Simulation summary

## (110) Sc2Au3 surface (I4/mmm, No. 139)
r2SCAN results
surface energy: 1.18 J/m2

## niobium(IV) oxide (I4_1/a, No. 88), H_i (q = 0) center, supercell size: 24 atoms
PBEsol results
largest shift of a host atom: 0.359 Å

## Th2Al2C3 (Pnnm, No. 58)
r2SCAN+rVV10 results
volume: 15.7 Å³/atom

## Mg2Zn3O5 (Imm2, No. 44), +3% biaxial strain in (010), no Poisson relaxation
HSE06@PBE results
calculated smallest direct gap: 3.062 eV
lab value: Zn0.6Mg0.4O (alloy, wurtzite, P63mc): optical gap 4.35 eV (film, 298 K, direct-gap plot, excitonic edge, barrier layer, optical transmittance)

## Ca2Pd (Pnma, No. 62), wavelength: 300, thickness: 10
r2SCAN results
yellowness b*: 19
chroma C*: 20
share of sunlight that a flat surface absorbs: 35 %
transmittance of daylight through a film 10 nm thick: 56 %
width of the hyperbolic range of photon energy: 0.00 eV
contrast of the reflectance between polarisations at 300 nm: 11 points

## RbTlH2S2 (Pm, No. 6)
r2SCAN results
electronic permittivity by r2SCAN: 3.85

## shandite-type Ni3Sn2S2, +0.5% isotropic strain within the (10-10) plane
PET-OMat-S (machine-learned potential) results
volume: 16.7 Å³/atom
lab value: unstrained Ni3Sn2S2 (R-3m): volume 16.25 Å³/atom (diffraction)

## copper(I) antimonide (Cmcm, No. 63)
PBEsol results
formation energy: 0.01 eV/atom
lab value: Cu3Sb (phase not stated): formation enthalpy -2.5 kcal/mol (298 K)

## ThRu2P2 (I4/mmm, No. 139)
PBEsol results
density: 10.31 g/cm³
states at Fermi level: 0.42 per eV per atom

## Ti3PtC2 (P6_3/mmc, No. 194)
r2SCAN results
net magnetic moment: 0.00 μB/atom

## CsIrF6 (I-4m2, No. 119)
r2SCAN results
formation energy: -2.13 eV/atom

## cubic zinc monosulfide, +3% uniaxial deformation along [001]
Stillinger-Weber (force field) results
volume: 19.9 Å³/atom
lab value: unstrained ZnS (F-43m): volume 19.78 Å³/atom (diffraction)

## CsSn2O3F3 (F-43m, No. 216)
HSE06 results
calculated band gap: 3.91 eV

## K2TlSb2 (Pnma, No. 62)
r2SCAN results
formation energy: -0.43 eV/atom

## HfNbC2 (P4/nmm, No. 129), m/n superlattice, m = 2, n = 2
PBEsol results
remark: doubtful: the k-mesh, or the interpolation on it, may be too coarse
phonon-limited resistivity at 300 K: 34.4 μΩ cm

## Li2GeMoN4 (Pmn2_1, No. 31), temperature: 300
Boltzmann equation in PET-MAD, on a structure that the potential relaxed and DFT didn't results
share of the lattice thermal conductivity that is tunnelling between modes at 300 K by the Boltzmann equation in a learned potential: 1 %
share of the heat-carrying phonons' scattering that is by four-phonon collisions at 300 K by the Boltzmann equation in a learned potential: 4 %
free path beyond which half of the heat is carried at 300 K by the Boltzmann equation in a learned potential: 72.4 nm